First-principles data

At the r2SCAN level, CaNiIr₂Al₄ [R3̄m] shows a volume per atom of 16.6 Å³ per atom.

At the r2SCAN level, TiCrGaC [P3̄m1] shows a volume per atom of 12.9 Å³ per atom.

According to r2SCAN, SrPd₃Al₅ [Cmcm] has a volume per atom of 18.8 Å³ per atom.

At the r2SCAN+SOC level, ZrMoW2N2 [Amm2] shows a volume per atom of 13.2 Å³ per atom.

According to TM, CsCl-type MnPd (-2.4% biaxial strain parallel to (001)) (remark: not the ground state) has a volume per atom of 14.7 Å³ per atom. In experiments on unstrained MnPd (Pm-3m), the volume is 15.63 Å³/atom (diffraction).

At the LDA level, Ti5Pd [P4/mmm] shows a volume per atom of 15.6 Å³ per atom.

At the r2SCAN level, SrAu₆Si [R3̄m] shows a volume per atom of 21.6 Å³ per atom.

At the r2SCAN+rVV10 level, BiCu₂Te₂ [P6₃/mmc] shows a volume per atom of 23.8 Å³ per atom.

According to r2SCAN+U, a random alloy of YCo₀.₇₅V₀.₂₅O₃ [Pnma] has a volume per atom of 10.7 Å³ per atom.

At the HSE06 level, Sc4Zr2Cr2ON [I4/mmm] (remark: doubtful) shows a volume per atom of 17.6 Å³ per atom.

According to r2SCAN, La₂Sc₂Ge₂H [I4/mmm] has a volume per atom of 22.2 Å³ per atom.

According to r2SCAN+U, Na₂Fe₃F₈ [C2/m] has a volume per atom of 13.6 Å³ per atom.

At the PBEsol level, MgBe3Se4 [P-43m] shows a volume per atom of 19.1 Å³ per atom.

According to r2SCAN+D3(BJ)-ATM, Ag2HgGeSe2Te2 [Fmm2] (-3% uniaxial strain along [100]) has a volume per atom of 28.7 Å³ per atom.

At the r2SCAN level, Ca₂Pd₄Ge₃Sb [P4̄m2] shows a volume per atom of 19.8 Å³ per atom.

At the r2SCAN level, YbCdP2O7 [P-1] shows a volume per atom of 12.2 Å³ per atom.